crystal & symmetry & case & observed & theory & remark & result \\
\hline
MgTa$_2$O$_6$ & C2/m, no. 12 & - & MgTa2O6 (P42/mnm): refractive index = 2.07 (in the basal plane, direct focusing in a polarizing microscope) & r²SCAN & - & lowest optical phonon at the zone centre (negative if imaginary) -105.3 cm⁻¹; mean electronic relative permittivity 3.855; long-wavelength refractive index (mean over directions) 1.964 \\
In4GaP4As & I-4m2 & at 0.5 GPa & - & GGA-PBEsol & - & lowest optical phonon at the zone centre (negative if imaginary) 45.26 cm⁻¹ \\
Sc3GeTe2 & Immm & - & - & r²SCAN & - & lowest optical phonon at the zone centre (negative if imaginary) 77.41 cm⁻¹ \\
CaZn$_2$P & Cm, no. 8 & - & - & r²SCAN & doubtful & lowest optical phonon at the zone centre (negative if imaginary) 100.2 cm⁻¹ \\
Cu$_2$SbAsS$_8$ & C2, no. 5 & - & - & r2SCAN+D3(BJ) & - & lowest optical phonon at the zone centre (negative if imaginary) 53.28 cm⁻¹ \\
Mg$_2$Cd$_2$STe$_3$ & Cm, no. 8 & - & - & HSEsol & - & lowest optical phonon at the zone centre (negative if imaginary) 34.86 cm⁻¹ \\
Al$_5$N$_2$P$_2$Sb & R3m, no. 160 & ε_[11-20] = +0.75%, uniaxial & - & r²SCAN & - & lowest optical phonon at the zone centre (negative if imaginary) 51.98 cm⁻¹ \\
MnFe$_2$Al & Fm-3m, no. 225 & lattice parameters set to MnFe$_2$Ga values & - & PET-OMat-S (machine-learned potential) & - & lowest optical phonon at the zone centre (negative if imaginary) 231.8 cm⁻¹ \\
InGa$_3$AlAs$_2$Sb$_3$ & Cm, no. 8 & under 3 GPa pressure & - & HSE & - & lowest optical phonon at the zone centre (negative if imaginary) 40.59 cm⁻¹ \\
ZnPt$_2$Ga & I4/mmm, no. 139 & - & - & GGA-PBEsol & - & lowest optical phonon at the zone centre (negative if imaginary) 22.89 cm⁻¹ \\
rock-salt BaO & Fm-3m & +0.8% uniaxial strain along [001] & - & r²SCAN & - & lowest optical phonon at the zone centre (negative if imaginary) 79.53 cm⁻¹ \\
Al$_5$As$_2$Sb$_3$ & R3m, no. 160 & - & - & GGA-PBEsol & - & lowest optical phonon at the zone centre (negative if imaginary) 38.84 cm⁻¹ \\
YGaH$_6$ & R-3m, no. 166 & +1% (0001) biaxial strain & - & GGA-PBEsol & - & lowest optical phonon at the zone centre (negative if imaginary) 117.9 cm⁻¹ \\
TaMo$_5$ & P2/m, no. 10 & ε_[100] = -2%, uniaxial & - & EAM (force field) & - & lowest optical phonon at the zone centre (negative if imaginary) 138.3 cm⁻¹ \\
In$_2$Ga$_2$As$_3$Sb & P3m1, no. 156 & ε_[1-100] = +1.6%, uniaxial & - & SG4 & - & lowest optical phonon at the zone centre (negative if imaginary) 26.03 cm⁻¹ \\
RbLiGa$_2$S$_4$ & I-4, no. 82 & +3% (100) biaxial strain & - & GGA-PBEsol & - & lowest optical phonon at the zone centre (negative if imaginary) 41.96 cm⁻¹ \\
Sc$_2$CS & P-4m2, no. 115 & - & - & PET-OMat-S (machine-learned potential) & - & lowest optical phonon at the zone centre (negative if imaginary) 162.2 cm⁻¹ \\
CdZn5S4Se2 & P3m1 & +1.12% shear strain between [11-20] and [1-100] & - & Stillinger-Weber (force field) & - & lowest optical phonon at the zone centre (negative if imaginary) 40.24 cm⁻¹ \\
HfTi3Cu2 & P4mm & - & - & GGA-PBEsol & - & lowest optical phonon at the zone centre (negative if imaginary) 88.35 cm⁻¹; resistivity from phonons at 300 K (in the basal plane) 32.31 μΩ cm; resistivity from phonons at 300 K (along c) 42.84 μΩ cm; electron-phonon coupling constant λ 0.314; electrons' mean free path at 300 K 5.818 nm \\
K$_2$SrOsO$_6$ & Fm-3m, no. 225 & - & - & r²SCAN & - & lowest optical phonon at the zone centre (negative if imaginary) -57.04 cm⁻¹; birefringence (extraordinary less ordinary index) 0.000 \\
Ni$_7$Al & I4/mmm, no. 139 & - & - & GGA-PBEsol & - & lowest optical phonon at the zone centre (negative if imaginary) 156.4 cm⁻¹ \\
Mg$_3$Cu$_4$In & I4/mmm, no. 139 & - & - & HSE & - & lowest optical phonon at the zone centre (negative if imaginary) 68.66 cm⁻¹ \\
KNa$_4$CuO$_2$Se & P4/mmm, no. 123 & ε_[001] = -3%, uniaxial & - & r²SCAN & - & lowest optical phonon at the zone centre (negative if imaginary) 70.54 cm⁻¹; mean electronic relative permittivity 3.337; long-wavelength refractive index (mean over directions) 1.827; birefringence (extraordinary less ordinary index) 0.022 \\
La2Rh4CuBi3 & P-4m2 & - & - & GGA-PBEsol & - & lowest optical phonon at the zone centre (negative if imaginary) 34.12 cm⁻¹ \\